V4MgO10 (P-1)
functional: r2SCAN+U with independent particles and r2SCAN+U's gap, at long wavelengths
static birefringence Δn (IPA): 0.319
independent-particle refractive index in the long-wavelength limit: 2.39

Mg6Rh2Ag (P42/mnm)
functional: r²SCAN
L* value: 78
a* value: 3
CIE b*: -1
chroma (C*ab): 3

Y2VO4(PO4) (I-4m2)
functional: r²SCAN
electron effective mass m*: 2.10 m_e

HoTiFe8Co3 (Imm2), (100) surface
functional: r²SCAN
surface formation energy: 2.2 J/m²

B-Ta2O5
functional: MACE-MPA-0 (machine-learned potential)
mean atomic volume: 12 A^3/atom
experimental value: Ta2O5 (Pmmm): volume = 12.73 Å³/atom (diffraction)

SnIrCa (Pnma)
functional: r²SCAN
principal EFG component Vzz at the Ca site: 1.47 ×10²¹ V/m²
Ca-site field-gradient asymmetry parameter: 0.34
Ca NQCC (absolute value): 1.45 MHz
highest Ca NQR frequency: 0.308 MHz
principal EFG component Vzz at the Sn site: 10.3 ×10²¹ V/m²
Sn-site field-gradient asymmetry parameter: 0.62

GdCaBaSbO6 (C2/c)
functional: r²SCAN
largest magnetic moment from the spin density integrated over an atomic sphere: 6.82 μB
avg. spin splitting (VBM − 1 eV to VBM): 0.024 eV
splitting between spin-up and spin-down bands averaged over the bottom 1 eV of empty states: 0.010 eV
ΔE (lowest non-altermagnetic order minus lowest altermagnetic order): 0.0 meV per magnetic atom

Al2GaCa8 (C2/m)
functional: r²SCAN
N(EF): 0.29 per eV per atom

trigonal MgAl2C2 (0001)/rhombohedral lithium cobalt oxide (0001) interface
functional: r2SCAN+rVV10
W_sep: 0.64 J/m²
minimum distance across the interface d_min: 2.36 Å
interface dipole Δ: 1.32 eV

InAu3Ca3 (C2/m)
functional: r²SCAN
minimum gold–indium bond distance d_min: 2.72 Å
nearest-neighbour spacing d(Au–Au): 2.78 Å
minimum calcium–gold bond distance d_min: 3.07 Å

Sn2CdI6 (C2/m), +1% strain along the [100] axis, no transverse cell relaxation
functional: r2SCAN+rVV10
strain energy: 0.232 meV/atom
longitudinal stress in uniaxial tension (+) or compression (−): 0.183 GPa

Sc2In2GaN5 (C2/m), (100) surface, 13.8 Å film
functional: GGA-PBEsol
work function Φ: 5.2 eV

tetragonal TiSrO3 (I4/mcm), start: r²SCAN
functional: G0W0@r2SCAN
min. Eg^dir (G0W0, r2SCAN start): 3.64 eV
difference between the direct and fundamental band gaps (G0W0 from r2SCAN): 0.00 eV
experimental value: band gap = 3.26 eV (perovskite, single crystal, 3 K, optical absorption)

3R-NiAgO2
functional: r²SCAN
T_Curie: 282 K
mean-field critical temperature: 340 K
Weiss constant θ: 340 K
spin wave (SW) bandwidth WSW: 280 meV

Ga3Zn2Y (P-1)
functional: r²SCAN
bare plasma frequency ωpl: 4.03 eV
r.m.s. Fermi speed: 6.55 ×10⁵ m/s
ρ0λ product: 21.3 ×10⁻¹⁶ Ω m²
ħω_p,min: 3.26 eV
largest principal plasma frequency: 4.51 eV
ρ0λ along the best axis: 17.4 ×10⁻¹⁶ Ω m²

LaAs5 (P2_1/m)
functional: r²SCAN
average Bader volume of La: 23.2 Å3
average Bader volume of As: 25.3 Å3

Sn2Zn2BaO7 (I4/mmm)
functional: r²SCAN
calculated V(∂Eg^dir/∂V): -10.6 eV
bulk modulus −V(∂P/∂V): 162 GPa

LiBa2GaS4 (P21/m), electrons
functional: r2SCAN + SOC
S (300 K, doping 1e+18 cm⁻³): -407 uV/K
S (300 K, doping 1e+19 cm⁻³): -216 uV/K
S (300 K, doping 1e+20 cm⁻³): -70 uV/K

cubic Laves phase Zn2Mg
functional: r²SCAN
imaginary part of the interband dielectric function at 0.5 eV: 51
imaginary part of the interband dielectric function at 0.75 eV: 99
imaginary part of the interband dielectric function at 1 eV: 86
imaginary part of the interband dielectric function at 1.25 eV: 53
imaginary part of the interband dielectric function at 1.5 eV: 53
imaginary part of the interband dielectric function at 2 eV: 42

InCu2LaO4 (P-3m1)
functional: r²SCAN
elastic constant C11: 145 GPa
elastic constant C12: 80.5 GPa
elastic constant C13: 93.8 GPa
elastic constant C33: 252 GPa
elastic constant C44: 10.9 GPa
elastic constant C14: -2.6 GPa

ScBe2SmS5 (Pnma)
functional: r2SCAN+rVV10
mean atomic volume: 18 A^3/atom

PaMnSr2O6 (I4/mmm)
functional: r2SCAN+U shifted to the HSE06 gap
refractive index in the long-wavelength limit: 2.02
high-frequency dielectric constant ε∞: 4.08
refractive index n (λ = 589 nm): 2.07
birefringence Δn at long wavelengths: 0.079
birefringence at a wavelength of 589 nm: 0.098
Abbe's number: 27

Ga3P2As (P3m1), (0001) in-plane biaxial strain of +3%
functional: r²SCAN
calculated minimum direct band gap: 1.186 eV

SrNiPdSn2 (I-4m2)
functional: r²SCAN
principal EFG component Vzz at the Sr site: -2.00 ×10²¹ V/m²
Sr-site field-gradient asymmetry parameter: 0.00
Sr NQCC (absolute value): 14.7 MHz
highest Sr NQR frequency: 2.45 MHz
principal EFG component Vzz at the Ni site: -0.43 ×10²¹ V/m²
Ni-site field-gradient asymmetry parameter: 0.00

Al2GaInSb4 (Amm2)
functional: GGA-PBEsol
remark: doubtful: the gap is so narrow that the bands may be crossed or inverted
calculated minimum direct band gap: 0.127 eV

Mn2SrSb2 (P-3m1)
functional: r2SCAN+rVV10
VB1–VB2 splitting in the spin channel of the VBM: 0.00 eV

calciotantite (Ta4CaO11)
functional: r²SCAN
sum of the elastic compliance constants s11 and s12 at 0 K: 2.73 1/TPa
compliance coefficient S13 (0 K): -0.80 1/TPa
compliance coefficient S33 (0 K): 3.09 1/TPa

Mn10FeCo (Cmmm), 1 + 1 superlattice
functional: MACE-MPA-0 (machine-learned potential)
formation energy per atom: 0.0 eV per atom

In3AlP4 (P-43m)
functional: r²SCAN
peak electromechanical coupling k² of the shear thickness mode: 0.0 %
maximum e31,f: 0.02 C/m²
maximum harvesting FOM (e31,f)²/(ε_0ε_r): 0 GPa

Cd3Sb2O8 (C2/c), (100) slab
functional: r²SCAN
surface formation energy: 0.5 J/m²

CdK2Cl4 (Pbam)
functional: r2SCAN+rVV10
effective hole mass parallel to b: 1.8 m_e
a-axis hole mass mh,a: 4.6 m_e
hole mass parallel to the c-axis: 5.2 m_e

Ti8C4N (R-3m)
functional: r²SCAN
wavelength of the dip in R(λ): 450 nm
reflectivity at the dip: 40 %